amorphous B₀.₅₃Mg₀.₄₇OxNy (N/(N+O) = 0.45) by r2SCAN+rVV10 (remark: a learned potential made the glass) => mean Born charge (B) 1.92 e, mean Born charge (Mg) 2.03 e, mean Born charge (N) -2.05 e, mean Born charge (O) -1.79 e
Sc2Zr2BiSb (I4mm) by r2SCAN => permittivity at 633 nm (ε1) 0.79, permittivity at 633 nm (ε2) 14
BaCaMgIn (F-43m) by r2SCAN => unscreened plasma energy of free electrons 3.77 eV, lowest plasmon 9.40 eV, plasmonic quality −ε1/ε2 at 633 nm 0.28, sunlight absorbed by an opaque piece 40 %, daylight through a 10 nm film 27 %, mean interband ε2 from 800 to 2500 nm 26
CaCo₂Mn₄O₁₂ (C2) by HSE06 => calculated band gap 3.34 eV
LaPtAgAl₂ (P4/nmm) by r2SCAN => superconducting gap 0.21 meV, gap spread 31 %, London penetration depth 55 nm, coherence length 330 nm, Sommerfeld coefficient with phonon enhancement 11 mJ/(K² mol of formula units), states of both spins at Fermi level 0.58 per eV per atom
CsPbF3 (R3c) by r2SCAN shifted to the HSE06 gap => refractive index at long wavelengths 1.69, electronic permittivity 2.84, refractive index at 589 nm 1.72, birefringence at long wavelengths 0.003, birefringence at 589 nm 0.003, Abbe number 31; vs measured: CsPbF3 (Pm-3m): refractive index 1.599 (powder, at 589 nm, grain immersion)
NaBaPdH₃ (P6₃/mmc) by r2SCAN shifted to the HSE06 gap => refractive index at long wavelengths 2.30, electronic permittivity 5.31, refractive index at 589 nm 2.50, birefringence at long wavelengths 0.227, birefringence at 589 nm 0.294, onset of direct absorption at 1 per μm 2.89 eV
amorphous Al₀.₄O₀.₆, iridium substituting for aluminum, mean over sites, Fermi level at the valence band's top, against fcc Ir and fcc Al by r2SCAN (remark: the same calculation in HSE06 failed its lab check; a learned potential made the glass) => formation energy (charge +2) 7.07 eV, formation energy (charge +1) 7.18 eV, formation energy (charge 0) 8.51 eV, formation energy (charge -1) 11.28 eV, formation energy (charge -2) 14.61 eV